DFT-PBEsol gives Lu2GaAlO6 [R3] an ε(0) of 14.8.
DFT-HSE06 predicts that ThO(CO3) [Amm2] has an ε(0) of 20.1.
When AlP (F-43m) is measured, the static permittivity is 9.8 (compilation). DFT-PBEsol gives zincblende aluminium phosphide an ε(0) of 10.5.
As measured, unstrained ZnSe (F-43m) has a static permittivity of 9.1 (unclamped). DFT-PBEsol gives zinc(II) selenide (biaxially strained by -1% in the (001) plane) (remark: doubtful) an ε(0) of 10.2.